DFT results

1. glassy SiSrBOxNy (Si:Sr:B = 59:24:17, O:N = 46:54): r2SCAN+rVV10 (remark: a learned potential made the glass) compressional wave velocity 6.40 km s⁻¹, transverse sound velocity 3.59 km s⁻¹
2. orthorhombic Ca2CuO3 (Immm): revPBE P-wave velocity 6.61 km s⁻¹, transverse sound velocity 3.71 km s⁻¹, Debye temperature (ΘD) 507 K; vs measured: Debye temperature = 513 K (polycrystal, calorimetric, heat capacity fit)
3. CoSb2O6 (P42/mnm): DFT-LDA P-wave velocity 6.77 km s⁻¹, transverse sound velocity 3.67 km s⁻¹, Debye temperature (ΘD) 539 K
4. AlAs: BLYP P-wave velocity 5.75 km s⁻¹, transverse sound velocity 3.45 km s⁻¹, Debye temperature (ΘD) 390 K; vs measured: longitudinal speed of sound = 5.7 km/s (approximate, derived from GaAs/AlAs superlattice line frequencies with elastic model, along growth axis, Raman folded acoustic phonons), Debye temperature = 400 K (sphalerite)
5. rocksalt RbF (Fm-3m): LAK P-wave velocity 3.82 km s⁻¹, transverse sound velocity 2.03 km s⁻¹, Debye temperature (ΘD) 233 K; vs measured: longitudinal speed of sound = 3.416 km/s (rock salt, 295 K, Hill average of single-crystal constants, ultrasonic pulse), transverse speed of sound = 1.828 km/s (rock salt, 295 K, Hill average of single-crystal constants, ultrasonic pulse), Debye temperature = 216 K (NaCl structure, 298 K, from Debye-Waller factors, X-ray/neutron diffraction or Mossbauer)
6. glassy Si0.32Al0.28B0.2Zn0.2O1.56: r2SCAN+rVV10 (remark: a learned potential made the glass) compressional wave velocity 5.41 km s⁻¹, transverse sound velocity 3.03 km s⁻¹
7. monoclinic NaV2O4 (C2/c): optB88-vdW P-wave velocity 6.28 km s⁻¹, transverse sound velocity 3.35 km s⁻¹, Debye temperature (ΘD) 467 K
8. zinc-blende BP (F-43m): vdW-DF3-opt2 P-wave velocity 11.3 km s⁻¹, transverse sound velocity 7.39 km s⁻¹, Debye temperature (ΘD) 1061 K; vs measured: Debye temperature = 985 K